Calculated properties

According to SG4, Ba2C2Br (C2/c) has an electronic DOS in a window of about ±0.2 eV centered on the Fermi energy of 0.414 states/eV per atom.

At the DFT (r2SCAN) level, HfMoSi (Pnma) shows a % change in a per 1% change in cell volume of 0.30, a per cent change in b-axis length for a unit-cell volume change of 1 per cent of 0.40 and a linear strain along c (%) per 1% increase in volume of 0.30.

According to r2SCAN+rVV10, triclinic C8H18N2S (P-1) has an electron mass 7° off the a-axis of 4.5 m₀, an electron effective mass at 8° from c* of 14 m₀ and an effective mass of electrons at an angle of 6° to the crystallographic b axis of 26 m₀.

At the DFT (r2SCAN) level, He_i in orthorhombic MoO5V (Pnma) shows a binding energy (BE) of one additional He atom of -0.34 eV, a partial atomic volume of a single added He atom of 5.7 Å^3 and a change in the cell's net magnetic moment due to a single helium interstitial of 0.00 μ_B.

At the r2SCAN+rVV10 with HSE06 band edges level, F-43m BN(110) on Pca21 ZrO2(110) shows an Ev(BN) - Ev(ZrO2) of 2.27 eV and an Ec(BN) - Ec(ZrO2) of 2.57 eV.

According to DFT (PBEsol), Ta2Nb2CN (P3m1) (+2% biaxial strain in the (11-20) plane) has a min. optical phonon freq. at Γ (imag. as negative) of 66.24 cm^-1.

At the hybrid DFT (HSE06) level, Li2CuI4 (P-42m) shows a calculated smallest direct gap of 1.41 eV.

According to DFT (r2SCAN), rhombohedral Au2Pt7Sr3 (R-3m) has a cell volume per atom of 19.8 Å³ per atom.

According to DFT (r2SCAN), K3Mg20In14 (Pm-3m) has an occupation n_3p per K atom of 6.0, a centre of gravity of the occupied K 3p states with respect to the Fermi energy of -15.22 eV, an occupation n_5s per In atom of 1.4, a centre of gravity of the occupied In 5s states with respect to the Fermi energy of -5.86 eV, an occupation n_5p per In atom of 3.3 and a centre of gravity of the occupied In 5p states with respect to the Fermi energy of -2.34 eV.

At the r2SCAN+rVV10 level, the (2 0 1) surface plane of orthorhombic Bi3PbS6 (Cmc21) shows a surface energy σ of 0.30 J m-2.

According to DFT (r2SCAN), YInO3 (P63cm) has an E_hull of 4 meV/atom, an energy of cohesion of 5.87 eV/atom and a calculated density of 5.97 g/cm^3.

According to DFT (r2SCAN), orthorhombic BeNa2Se2 (Ibam) has a calculated energy gap of 3.51 eV.

At the LDA (VWN) level, L12 Fe3Pt (ε_biax = +2.4% in the (110) plane) shows a calculated energy gap of 0.00 eV.

According to r2SCAN with spin–orbit coupling, p-type carriers in monoclinic AlK3O3 (C2/m) (remark: The holes are so heavy that they may hop rather than move in bands, which the calculation assumes) has a maximum power factor per unit relaxation time (PF/τ) at 300 K of 5.1 ×10¹⁰ W/(m K² s), a maximum power factor per unit relaxation time (PF/τ) at 600 K of 5.1 ×10¹⁰ W/(m K² s) and a maximum power factor per unit relaxation time (PF/τ) at 900 K of 4.6 ×10¹⁰ W/(m K² s).

At the DFT (r2SCAN) level, rhombohedral H6Rh3Y (R32) shows a real part of the dielectric constant at a wavelength of 633 nm of -1.6 and an ε″(633 nm) of 13.

According to hybrid DFT (HSE06), La4Ce3TbN8 (R-3m) (remark: 4f moments left out) has a largest sphere-integrated Ce moment magnitude of 0.80 μ_B.

At the r2SCAN+rVV10 level, melt-quenched amorphous Hf0.79Si0.21OxNy (N/(N+O) = 0.14) (remark: a learned potential made the glass) shows a mass density (ρ) of 8.218 g/cm^3, a Young's modulus E of 139.908 GPa, an average number of nearest neighbors per cation of 5.745, an avg. bond length of 2.045 Å and a ΔE_form of -3.257 eV/atom.

According to DFT (PBEsol), GaAl2In2BAs6 (Cm) has a bulk modulus B of 70 GPa.

According to DFT (r2SCAN), orthorhombic CaCuScSeTe2 (Cmcm) has a Pugh's ratio B/G of 1.82, a P-wave velocity VP of 4.09 km/s, a S-wave velocity VS of 2.30 km/s, a Debye velocity of 2.56 km/s, a Debye temperature θD of 262 K and a minimum lattice thermal conductivity κ_min of 0.57 W/(m K).

According to r2SCAN+D4, tetragonal Ba2OPo (P4/nmm) has a min. optical phonon freq. at Γ (imag. as negative) of 31.64 cm^-1, an average electronic part of the relative permittivity of 5.333, an orientationally averaged refractive index in the long-wavelength limit of 2.309 and a linear birefringence (e-ray index minus o-ray index) of -0.102.

At the r2SCAN+rVV10 level, triclinic C13HF9N2 (P-1) shows a calculated smallest direct gap of 3.22 eV.

At the DFT (r2SCAN) level, tetragonal NaP7 (I41/acd) shows an E_hull of 0.0 meV/atom, an energy of cohesion of 3.31 eV/atom and a calculated density of 2.08 g/cm^3.

According to DFT (r2SCAN), monoclinic F9PdPt2 (C2) has an E_hull of 79 meV/atom, an energy of cohesion of 3.33 eV/atom, a calculated density of 6.73 g/cm^3 and a heat of formation with spin-orbit effects included of -1.409 eV/atom.

At the r2SCAN+rVV10 with HSE06 band edges level, InSe on CdI2 (remark: this method failed a lab check: barrier for holes) shows an Ev(CdI2) - Ev(InSe) of -0.211 eV.

According to DFT (r2SCAN), tetragonal Ca3O7Re2 (I4/mmm) has an enthalpy of formation of -2.31 eV/atom.

At the r2SCAN+rVV10 level, trigonal ordered W0.75Mo0.25Se0.5S1.5 (P3m1) shows a shear modulus of 41.3 GPa, an elastic modulus of 100 GPa, a Poisson coefficient of 0.21, a calculated density of 7.38 g/cm^3, an incompressibility K of 40.7 GPa and an elastic anisotropy index Aᵁ of 5.6.

At the DFT (PBEsol) level, Mn2AlB2 MAB phase (Cmmm) (-1% uniaxial strain along [001]) shows a cell parameter a of 2.874 Å, a b lattice parameter of 11.02 Å, a unit cell dimension c of 2.770 Å, a calculated density of 6.000 g/cm^3, a mean nearest-neighbor separation of 1.991 Å and a shortest Mn–neighbor distance in the first coordination shell of 2.105 Å. Measurements on Mn2AlB2 (Cmmm) find a = 2.921, b = 11.071, c = 2.897 Å (single crystal, 296 K, single-crystal X-ray diffraction, on the paper's own axes).

According to HSE06 with spin–orbit coupling, ScSeS (C2/m) has an intrinsic S(600 K) along the σ_max axis of -108 μV/K, an intrinsic S(900 K) along the σ_max axis of -15 μV/K, an intrinsic thermopower along the second most conductive direction at 600 K of 118 μV/K, an intrinsic thermopower along the second most conductive direction at 900 K of 18 μV/K, a thermopower S at 600 K (undoped, direction of third-highest electrical conductivity) of -330 μV/K and a thermopower S at 900 K (undoped, direction of third-highest electrical conductivity) of -294 μV/K.

At the r2SCAN with spin–orbit coupling level, orthorhombic ordered AgSn0.5Si0.5S2 (Pmn21) shows an intrinsic Seebeck coefficient along the a axis at 900 K of 604 μV/K, an intrinsic Sbb(900 K) of 63 μV/K and a thermopower S (undoped, c direction, 900 K) of -939 μV/K.

According to DFT (r2SCAN), orthorhombic B5Be2O11Y (Pna21) has a dE_g/dP of 23.4 meV/GPa, a calculated band gap volume deformation potential of -2.68 eV, a calculated direct band gap deformation potential ∂Eg,dir/∂ln V of -2.66 eV and an incompressibility K of 114 GPa.

According to DFT (r2SCAN), tetragonal ordered Ba0.5Ca0.5RhN (P-4m2) has an electronic DOS at the Fermi energy of 0.37 per eV per atom.

At the DFT (r2SCAN) level, monoclinic BaCaF7Ga (P2/c) shows an E_hull of 0.0 meV/atom, an energy of cohesion of 5.06 eV/atom and a calculated density of 4.54 g/cm^3.